First-principles data

Within r²SCAN, LaMgPtAu (R3m) is found to have a main component Vzz of the EFG tensor at La of -6.75 ×10²¹ V/m², a η of the EFG at La of 0.00, an unsigned quadrupole coupling constant (QCC) of La of 33.6 MHz, a highest NQR transition frequency for La of 7.20 MHz, a main component Vzz of the EFG tensor at Mg of 2.55 ×10²¹ V/m² and a η of the EFG at Mg of 0.00.
Fe1 Pd1 Sb4 (P2/m, no. 10) was studied in r²SCAN, where its size of the spin moment per iron atom with spin-orbit interaction included equals 1.49 μB.
Ag8 Al4 Th1 (110) (I4/mmm, no. 139) was studied in RPA, on RPBE's structures, where its CO adsorption energy E_ads calculated within the random-phase approximation (RPA) equals -0.20 eV.
Ag1 Pt6 Rh1 (P4/mmm, no. 123) was studied in r²SCAN, where its Rh-4d N(EF) per eV per Rh atom equals 1.19, its Pt-5d N(EF) per eV per Pt atom equals 0.98 and its Ag-4d N(EF) per eV per Ag atom equals 0.10.
Within r²SCAN+rVV10, RbCaBi (P4/nmm) is found to have an n-type DOS effective mass of 0.19 m₀, an effective conduction band density of states (300 K) of 2.1e+18 cm^-3, an energy offset of the second conduction band from the first of 0.99 eV, an effective mass of holes of 2.6 m₀, a m*_DOS,h of 9.3 m₀ and a NV (300 K) of 7.1e+20 cm^-3.
Within r²SCAN, P3 S1 Y4 (I4/mmm, no. 139) is found to have an Y-4d N(EF) per eV per Y atom of 0.32, a P-3p N(EF) per eV per P atom of 0.068 and a S-3p N(EF) per eV per S atom of 0.040.
Within r²SCAN+U, Cs2NaCoF6 (C2/m) (remark: without LO-TO splitting) is found to have a top zone-centre optical mode of 511 cm⁻¹.
Within r²SCAN, W10Ge10Si9 (I4/mmm) (remark: with spin-orbit coupling) is found to have an E_hull (compound itself excluded from the hull) of 93 meV per atom.
Within r²SCAN+rVV10, Ga2 Mg2 S3 Se2 (P-3m1, no. 164) (temperature: 600 K) is found to have a phonon thermal conductivity of 3.6 W m-1 K-1, a lattice thermal conductivity without isotope scattering of 3.7 W m-1 K-1, a lattice contribution to the thermal conductivity with 100 nm grains of 2.8 W m-1 K-1, a lattice component of thermal diffusivity of 1.9 mm²/s, an isochoric heat capacity Cv of 1.90 MJ/(m³ K) and a heat-capacity-weighted mean anharmonic linewidth relative to frequency (%) of 4.2.
Within r²SCAN, Hf3NiAl3Ge2 (P-62m) is found to have a 5d-projected electron count per Hf site in the occupied bands of 3.2, a Hf 5d-band center vs. EF (occupied states) of -2.69 eV, a 3d-projected electron count per Ni site in the occupied bands of 8.9, a Ni 3d-band center vs. EF (occupied states) of -2.66 eV, a 3p-projected electron count per Al site in the occupied bands of 2.2 and an Al 3p-band center vs. EF (occupied states) of -4.15 eV.
Within OFR2, Co1 In2 Zr6 (P-62m, no. 189) is found to have a calculated electronic band gap of 0.00 eV.
Within r²SCAN, S3 Sc4 (Cmmm, no. 65) is found to have an atomic volume of 19.1 Å³/atom.
Within r²SCAN, B7 Co1 Ta3 (Cmcm, no. 63) is found to have a Ta-5d N(EF) per eV per Ta atom of 0.52, a Co-3d N(EF) per eV per Co atom of 1.08 and a B-2p N(EF) per eV per B atom of 0.13.
Within r²SCAN+rVV10, rhombohedral BaTiO3(11-20)/cubic HfO2(110), coincidence cell 2 is found to have an ideal work of separation (W_sep) of 1.99 J/m², a smallest cross-interface atomic separation of 1.92 Å and an interface dipole of -0.0676 eV.
Mg5 Sb1 (Cmmm, no. 65) was studied in r²SCAN, where its bulk modulus K equals 44 GPa.
LaPuNI2Br (C2/m) was studied in r²SCAN+rVV10, where its atomic volume equals 30.6 Å³/atom.
C substituting for N at the AlN/GaN(0001) heterointerface (2.85×10¹⁴/cm²) was studied in r²SCAN, where its substitutional impurity energy on the nitrogen site in the bulk region of GaN, referenced to the principal interface site equals 0.03 eV, its relative energy (N-site substitution in the 6th GaN atomic layer vs. main interfacial site) equals 0.01 eV, its total energy with the impurity replacing N in the fourth atomic layer of GaN minus that with it at the main interface site equals 0.00 eV, its E_rel (N site, GaN atomic layer 2, main interface site = 0) equals 0.00 eV, its energy change on moving the impurity from the main interface site to the N site in the first atomic layer of AlN equals 0.89 eV and its substitutional impurity energy on the nitrogen site in the bulk region of AlN, referenced to the principal interface site equals 1.19 eV.
Within r²SCAN+rVV10, Mo3 Se4 Te2 (P-6m2, no. 187) is found to have an E_f of -0.57 eV per atom.
Cu1 In2 Sm1 (130) (Cmcm, no. 63) was studied in r²SCAN, where its work function equals 3.72 eV.
Mn1 Nb1 O6 Sr2 (110) (I4/m, no. 87) (top layer O, then MnNbO2) was studied in r²SCAN, where its work function equals 4.15 eV.
Within PBE0, a pair made of N on the O site and S on the O site (N_{O}–S_{O}) in baddeleyite-type HfO2 (remark: a level of N_O–S_O may be missing) is found to have an Eb for N_{O}^- + S_{O}^2+ → (N_{O}–S_{O})^+ (isolated defects minus complex) of 1.92 eV and an Eb for N_{O}^- + S_{O}^0 → (N_{O}–S_{O})^- (isolated defects minus complex) of 0.13 eV.
Within AMSET without the carriers' screening of phonons (r²SCAN's bands fitted to HSE06's, with spin-orbit coupling), In1 Na1 Sb2 (P2_1, no. 4) is found to have a relative contribution of polar optical phonons to hole scattering in the pure crystal at 600 K of 90 %, a thermoelectric power factor (PF) anisotropy ratio, best/worst axis, with hole doping optimized for the best axis (AMSET, T = 600 K) of 1.4, an AMSET best-axis power factor S²σ at optimal hole doping at 600 K of 20.7 μW/(cm K²), an AMSET electrical conductivity at 600 K for a hole concentration of 10¹⁹ cm⁻³ of 35 S/cm and a hole mobility at p = 10¹⁹ cm⁻³ and 600 K (AMSET) of 22 cm² V⁻¹ s⁻¹.
Within HSE, Ge1 O2 Pb6 Si1 (P4/mmm, no. 123) is found to have a lowest q = 0 optical phonon frequency ν_opt (minus sign if imaginary) of -86.12 cm⁻¹.
Ag1 Cu2 Ni1 Sc4 (R-3m, no. 166) was studied in r²SCAN, where its 4d-projected electron count per Ag site in the occupied bands equals 9.7 and its Ag 4d-band center vs. EF (occupied states) equals -5.59 eV.
Al1 Nb1 O6 Sn1 (P4_2nm, no. 102) was studied in Meep, on r²SCAN with the gap of HSE06, where its extinction ratio of the wire-grid polariser at a wavelength of 193 nm equals 25.3 dB and its transmission of the wire grid at 193 nm equals 28 %.
Hf1 Mg1 Sb1 (P4/nmm, no. 129) was studied in r²SCAN, where its real permittivity ε′ at 633 nm equals 18 and its imaginary part of the dielectric function at 633 nm equals 15.
hexagonal Zr5Al3C(0001)/hexagonal MoP(0001) was studied in r²SCAN+rVV10, where its ideal work of separation (W_sep) equals 4.43 J/m², its smallest cross-interface atomic separation equals 2.66 Å and its work function difference (Zr5Al3C minus MoP) equals -0.0191 eV.
Pb3 Se2 Te1 (P2_1/m, no. 11) was studied in HSE12s, where its calculated minimum direct energy gap equals 0.861 eV.
O6 Ra3 Sn2 Sr1 (P-3m1, no. 164) was studied in r²SCAN, where its main component Vzz of the EFG tensor at Sr equals -3.01 ×10²¹ V/m², its η of the EFG at Sr equals 0.00, its unsigned quadrupole coupling constant (QCC) of Sr equals 22.2 MHz, its highest NQR transition frequency for Sr equals 3.69 MHz, its main component Vzz of the EFG tensor at Sn equals -24.8 ×10²¹ V/m² and its η of the EFG at Sn equals 0.00.
a Sc5Sn3/CdS(000-1) Schottky contact was studied in r²SCAN, where its interface energy per unit area equals -1.08 J/m².
Within HSE, Mg4 Mo2 O9 (C2/c, no. 15) is found to have a largest absolute integrated magnetization in any Mo atomic sphere of 0.47 μB.
Experiment gives Ag5 Ba1 (P6/mmm) a volume of 22.42 Å³/atom (diffraction). Ag5 Ba1 (F-43m, no. 216) was studied in PET-OMat-S (machine-learned potential), where its atomic volume equals 22.7 Å³/atom.